DFT results

Q: What does WC give for GaBN2 (P3m1, #156) (biaxially strained by +2% in the (0001) plane)?
A: The theoretical band gap is 3.34 eV.

Q: What does HSE06 give for a random solid solution of Sc0.5Ga0.5TaO4 (P2/c, #13)?
A: The theoretical band gap is 5.31 eV.

Q: What does GW (G₀W₀@r2SCAN) give for MgSO4 (Cmcm, #63)?
A: The theoretical band gap is 9.73 eV.

Task: estimate the LDA result for AgAlO2 (P63/mmc) (+2.4% biaxial strain in the (11-20) plane, other dimensions held).
Answer: theoretical band gap 1.37 eV
In the lab, unstrained AgAlO2 (β, cristobalite type) shows a band gap of 2.83 eV.

Task: estimate the HSE06 result for Sr2BiO4 (Pbam, #55).
Answer: theoretical band gap 0.00 eV

Task: estimate the HSE06 result for CaMgScAg3 (I4/mmm, #139).
Answer: theoretical band gap 0.00 eV

Task: estimate the HSE06 result for GePSe (Pnna, #52).
Answer: theoretical band gap 2.21 eV

Q: What does PBEsol give for Li5Ir6Al (Immm, #71) (lattice parameters set to Mg5Ir6Al values)?
A: The theoretical band gap is 0.00 eV.

Q: What does HSE06 give for Sr3MoO6 (P2_1/c, #14)?
A: The theoretical band gap is 3.75 eV.

Task: estimate the r2SCAN result for cubic Cs2AgInCl6.
Answer: theoretical band gap 1.61 eV

Task: estimate the HSE06 result for W2CuAl5 (P4/mmm, #123).
Answer: theoretical band gap 0.00 eV

Q: What does HSE06 give for V4S9Br4 (P4/nmm, #129)?
A: The theoretical band gap is 1.65 eV.

Q: What does HSE06 give for NaTm(SeO4)2 (P-1) (remark: 4f levels left out)?
A: The theoretical band gap is 5.63 eV.

Q: What does vdW-DF3-opt2 give for Tb2NCl2 (P-3m1, #164) (remark: 4f levels left out)?
A: The theoretical band gap is 0.00 eV.

Task: estimate the HSE06 result for GeS (P4/m, #83).
Answer: theoretical band gap 1.61 eV
Measurements on GeS (phase not stated) find a band gap of 1.65 eV (direct).

Task: estimate the LDA result for GeSi2 (I41/amd) (+2.4% biaxial strain in the (001) plane) (remark: doubtful: the gap is so narrow that the bands may be crossed or inverted).
Answer: theoretical band gap 0.02 eV

Task: estimate the HSE06 result for BaGa2GeS6 (P1, #1).
Answer: theoretical band gap 3.85 eV
In the lab, BaGa2GeS6 (R3) shows a band gap of 3.37 eV.

Q: What does G0W0 with spin-orbit coupling give for Be2Ge2As3P (C2, #5)?
A: The theoretical band gap is 1.45 eV.

Q: What does HSE06 give for NiTe2O5 (Pnma)?
A: The theoretical band gap is 3.86 eV.

Task: estimate the HSE06 result for AgAuS (P2_1/m, #11).
Answer: theoretical band gap 0.85 eV

Q: What does TM give for HfTiSi (P4/nmm, #129) (uniaxial ε_[110] = +2.4%, ε_⊥ = 0)?
A: The theoretical band gap is 0.00 eV.

Task: estimate the r2SCAN result for La2YMg (P4mm, #99).
Answer: theoretical band gap 0.00 eV

Q: What does HSE06 give for C16H12F3NO4 (P-1)?
A: The theoretical band gap is 2.70 eV.

Task: estimate the HSE06 result for KNpSnCl6 (P-31c, #163).
Answer: theoretical band gap 3.76 eV

Task: estimate the HSE06 result for K2NaIrO6 (Fm-3m, #225).
Answer: theoretical band gap 1.24 eV

Q: What does LDA give for GdGa2 (P6/mmm, #191)?
A: The theoretical band gap is 0.00 eV.

Q: What does HSE06 give for Sr4ZnCdSi4O2S12 (P-4, #81) (+1% [100] uniaxial strain)?
A: The theoretical band gap is 4.33 eV.

Task: estimate the HSE06 result for ZrSn2Se6 (C2/m, #12).
Answer: theoretical band gap 0.71 eV

Q: What does PBE+D3 give for Fe3Al2Si4 (Cmcm, #63)?
A: The theoretical band gap is 0.00 eV.

Q: What does HSE06 give for TlCuRhCl6 (C2, #5)?
A: The theoretical band gap is 1.95 eV.

Q: What does revPBE give for Tm2S3 (Ia-3, #206) (remark: 4f levels left out)?
A: The theoretical band gap is 2.41 eV.
In the lab, Tm2S3 (cubic) shows a band gap of 2.43 eV.

Q: What does LDA give for α-cristobalite SiO2?
A: The theoretical band gap is 5.43 eV.
Experiment gives SiO2 (phase not stated) a band gap of 9.0 eV (300 K).